HSE06+D3 predicts that hexagonal He in P6_3/mmc, hexagonal (at a pressure of 1.5 GPa) has a calculated band-gap energy of 20.70 eV.
HSE gives tetragonal BiMn(AsO4)2 in I-4m2, tetragonal a calculated band-gap energy of 0.00 eV.
HSE06+D3(BJ) predicts that rhombohedral TeSe2 in R-3m, rhombohedral has a calculated band-gap energy of 0.34 eV.
HSE predicts that orthorhombic BaMg2CrN4 in Pmn2_1, orthorhombic has a calculated band-gap energy of 2.60 eV.
HSE gives tetragonal VCr7 in I4/mmm, tetragonal a calculated band-gap energy of 0.00 eV.
r²SCAN gives orthorhombic MgTiN2 in Pmmn, orthorhombic a calculated band-gap energy of 1.20 eV.
HSE predicts that a (100)-cut slab of TiPt8 (around 8 angstroms thick, outermost platinum swapped out for rhodium) has a calculated band-gap energy of 0.00 eV.
r²SCAN predicts that tetragonal MoPt12Zn3 in P4/mmm, tetragonal has a calculated band-gap energy of 0.00 eV.
r2SCAN0 gives orthorhombic Ga2AlN2P in Imm2, orthorhombic (biaxial ε∥ = +0.8%, (001) plane) a calculated band-gap energy of 2.05 eV.
MGGAC gives cubic CrPt6Cu in Fm-3m, cubic (at a pressure of 6 GPa) a calculated band-gap energy of 0.00 eV.
When BaCu2GeS4 (P3121) is measured, the band gap is 2.49 eV (UV-vis diffuse reflectance). HSE06 with spin-orbit coupling predicts that trigonal BaCu2GeS4 in P3_121, trigonal (geometry optimized with r2SCAN) has a calculated band-gap energy of 2.38 eV.
HSE predicts that Dy2CF2 in P4/nmm (remark: 4f levels left out) has a calculated band-gap energy of 0.00 eV.
r2SCAN+D3(BJ) gives HfPt4Se9Te in P3m1 (+2.4% biaxial strain in the (0001) plane, other dimensions held) a calculated band-gap energy of 0.00 eV.
HSE gives FeNiSi in P63/mmc a calculated band-gap energy of 0.00 eV.
r2SCAN+U+rVV10 predicts that tetragonal Mn(NH2)2 in P4_2/nmc, tetragonal has a calculated band-gap energy of 2.23 eV.
LDA gives hexagonal RbY2TlS4 in P-6m2, hexagonal a calculated band-gap energy of 1.64 eV.
r²SCAN gives Ba3LaHf2O9 in P-3m1 a calculated band-gap energy of 0.00 eV.
DD-r2SCANH with spin-orbit coupling predicts that Mo3Sb4AsTe2 in I4/mmm has a calculated band-gap energy of 1.02 eV.
r2SCAN+U gives monoclinic K5PuO5 in C2/c, monoclinic a calculated band-gap energy of 1.50 eV.
HSE gives orthorhombic AgMnIn2Se4 in Fmm2, orthorhombic a calculated band-gap energy of 0.00 eV.
HSE predicts that Sr2Cu4AgSb3 in P-4m2 has a calculated band-gap energy of 0.00 eV.
HSE gives Mg2SnGe2O8 in C2/m a calculated band-gap energy of 4.69 eV.
HSE gives trigonal MnCoAs2 in P-3m1, trigonal a calculated band-gap energy of 0.00 eV.
HSE predicts that ScZr3O3N3 in R-3 has a calculated band-gap energy of 3.55 eV.
Experiment gives unstrained TaB2 (P6/mmm) a band gap of 0 eV (metallic, no gap). r²SCAN gives AlB2-type TaB2 in P6/mmm, hexagonal (under uniaxial strain of -3% in the [11-20] direction) a calculated band-gap energy of 0.00 eV.
Experimentally, LiTaO3 (R3c) has a band gap of 4.8 eV. HSE gives orthorhombic LiTaO3 in Cmmm, orthorhombic a calculated band-gap energy of 3.84 eV.
As measured, CaZn2Sb2 (P-3m1) has a band gap of 0.26 eV (polycrystal, thermal gap from the Seebeck maximum). HSE predicts that trigonal CaZn2Sb2 in P-3m1, trigonal has a calculated band-gap energy of 0.49 eV.
r²SCAN predicts that trigonal HfZrN in P3m1, trigonal has a calculated band-gap energy of 0.00 eV.
r²SCAN gives LaFeGa in C2/m a calculated band-gap energy of 0.00 eV.
r2SCAN+rVV10 gives Ba2BiMnTe5 in Cmc21 a calculated band-gap energy of 0.00 eV.
Experimentally, unstrained WS2 (P63/mmc) has a band gap of 1.3 eV (approximate). LDA gives 2H-WS2 in P63/mmc (+1.5% uniaxial strain along [11-20]) a calculated band-gap energy of 0.81 eV.
HSE predicts that tetragonal Sc4O5F2 in I4cm, tetragonal has a calculated band-gap energy of 6.16 eV.